DFT results

hydrogen chloride (HCl) (Fm-3m) (P = 1.5 GPa) was studied in r2SCAN-L, where its reflectivity R(λ = 589 nm) equals 38.24 %, its n(589 nm) equals 3.743, its absorption index k at 589 nm equals 1.322, its n(193 nm) equals 0.090 and its absorption index k at 193 nm equals 1.017.

Na interstitial migration in stannous oxide (SnO) (tetragonal, q=+1) was studied in r2SCAN meta-GGA (remark: this method missed its lab check), where its E_mig (within the (0 0 1) plane) equals 0.56 eV.

Cr2CoRu (Pmmm) was studied in r2SCAN meta-GGA, where its mean local plus induced spin moment per Co atom equals 2.54 μB.

Within r2SCAN+rVV10, CdAs2 (P21/c) is found to have a volume per atom of 27.0 Å³ per atom.

C14H14N4O6 (P-1) (+3% [100] uniaxial strain) was studied in r2SCAN+D3(BJ), where its volume per atom equals 8.8 Å³ per atom. In the lab, unstrained C14H14N4O6 (P-1) shows a volume of 9.09 Å³/atom (100 K, diffraction).

Within HSE06 hybrid DFT, a Zn antisite on the N site (Zn_{N}) in Ca2ZnN2 (I4/mmm) (remark: further charges may be stable) is found to have a (3+/+) CTL above the VBM of 0.57 eV, a (3+/+) CTL below the CBM of 1.08 eV, a (+/0) CTL above the VBM of 1.20 eV and a (+/0) CTL below the CBM of 0.45 eV.

Hf2InAl (P4/mmm) was studied in r2SCAN meta-GGA, where its lightness in the CIE L*a*b* color space equals 75, its a* value equals -2, its CIELAB b* (+ yellow, − blue) equals 4 and its CIELAB chroma C* equals 4.

Y3ZrPt12 (P4/mmm) was studied in r2SCAN meta-GGA, where its real dielectric function ε1(633 nm) equals 24 and its ε2 at 633 nm equals 29.

Na3Tl3CrO8 (R-3m) was studied in r2SCAN meta-GGA, where its electron effective mass mn* (density of states) equals 0.81 m0, its effective density of states in the conduction band at room temperature equals 1.8e+19 cm^-3, its CB1–CB2 separation within the CBM spin channel equals 0.83 eV, its effective mass (holes) equals 4.5 m0, its hole DOS effective mass equals 9.8 m0 and its VB effective density of states at room temperature equals 7.7e+20 cm^-3.

CdAlRhO4 (P4_122) was studied in r2SCAN shifted to the HSE06 gap, where its energy at which direct absorption first reaches 1 per micrometre equals 3.73 eV, its computed absorption onset energy minus bandgap equals 0.29 eV, its energy at which direct absorption first reaches 10 per micrometre equals 3.97 eV, its direct contribution to the absorption coefficient at 589 nm equals 0.00 per μm and its limiting efficiency of a 0.5-micrometre-thick solar cell based on the direct absorption spectrum equals 0.5 %.

Within r2SCAN meta-GGA, Ca11(CN2)2N6 (P42/mnm) (at 300 K) is found to have a phonon thermal conductivity of 1.9 W m-1 K-1, an isotopically pure lattice thermal conductivity of 2.0 W m-1 K-1, a phonon thermal conductivity for a grain size of 100 nm of 1.8 W m-1 K-1, a phononic thermal diffusivity of 0.95 mm²/s, a CV of 2.03 MJ/(m³ K) and a heat-capacity-weighted anharmonic phonon linewidth as a percentage of frequency of 5.7.

Pt3Sn4 (R-3m) was studied in PBEsol + SOC, where its ħω_ph at 50% of cumulative ρ(77 K) equals 7.2 meV.